Computed values

We ran r²SCAN+U+rVV10 on Mn4(C2O4)(PO4)2·2H2O (P2_1/c) and found that its volume is 11.4 Å³ per atom. Measurements on Mn4(C2O4)(PO4)2·2H2O (P21/c) find a volume of 11.57 Å³/atom (296 K, diffraction).

When Ca2ZrIr3 (P63/mmc) is calculated with DFT-r2SCAN, the mean Bader basin volume (Ca) is 12.8 Å³, the mean Bader basin volume (Zr) is 14.4 Å³ and the mean Bader basin volume (Ir) is 25.4 Å³.

When rock-salt HfN (Fm-3m) (no spin) is calculated with r²SCAN+rVV10, the density is 13.90 g/cm³, the cohesive energy is 7.76 eV/atom and the states at Fermi level is 0.294 per eV per atom. Experimentally, HfN (Fm-3m) has a density of 14 g/cm³. Experimentally, HfN (NaCl type, Fm-3m) has a cohesive energy of 7.99 eV per atom.

We ran DFT-r2SCAN on MnGa2Se4 (I-42m) and found that its net moment is 0.00 μB per atom.